formula; symmetry; system; theory; remark; calculated band-gap energy [eV]; experiment
orthorhombic La₃YSe₆; Pnnm; -; HSE06; -; 1.08; -
orthorhombic Cs₂LiNd(BO₃)₂; Pbcm; -; r2SCAN; 4f levels left out; 5.34; -
triclinic C₁₄H₄Te₁₂; P-1; external pressure of 3 GPa; HSE06+D3(BJ); doubtful; 0.31; -
cubic CaMgLaAg; F-43m; -; OFR2; -; 0.00; -
tetragonal Ti₂FeCd₂; I4/mmm; -; r2SCAN; -; 0.00; -
triclinic Hf₂ON₂; P1; -; HSE06; -; 3.13; -
monoclinic Cd₂HgIn₃Sb₃S₃; Cm; -; PBEsol; -; 0.00; -
rhombohedral LaNi₂In(11-20) surface; R-3m; 11.1 Å thick layer; BLYP; -; 0.00; -
MnGaF5; Immm; -; HSE06; -; 4.90; -
CuPtSe3; C2/m; -; r2SCAN; -; 0.00; -
tetragonal GaAsS₄; I-4; -; TM; -; 1.74; -
InGa2P2Sb; Imm2; -2.25% uniaxial strain along [010]; HSE06; -; 0.91; -
hexagonal BaNi₃Ge₂; P6₃/mmc; -; HSE06; -; 0.00; -
Ag3AsS3; R3c; -; HSE06; -; 1.90; band gap 2.0 eV (approximate)
orthorhombic silver aluminate; Pna2₁; -; rev-vdW-DF2; -; 0.81; band gap 2.95 eV (powder)
rhombohedral Ni(OH)Cl; R3m; -; HSE06; -; 4.48; -
monoclinic K₂PbSc₂O₆; C2/m; -; HSE06; -; 3.84; -
hexagonal InHf₃N₂; P6₃/mmc; -; HSE06; -; 0.00; -
C10H12N2O; P-1; -; HSE06; -; 3.64; -
cubic LiRa₂AtO₆; Fm-3m; -; r2SCAN; -; 1.29; -
monoclinic C₇H₁₁N₃O₅; P2₁; -; HSE06; -; 6.08; -
olivine manganese(III) phosphate; -; -; HSE06; -; 2.97; -
cubic Mg₂PtZn; Fm-3m; -; HSE06; -; 0.00; -
tetragonal Pb₂SnZn₂Se₅; I4mm; -; HSE12s; -; 0.48; -